The measured ionization energy of aluminum is 5.99 eV.

The ionization energy of silicon is 8.15 eV.

For phosphorus, the ionization energy is 10.49 eV.

Sulfur's ionization energy is 10.36 eV.

In the gas phase, chlorine has an ionization energy of 12.97 eV as a free atom.

Argon's ionization energy is 15.76 eV.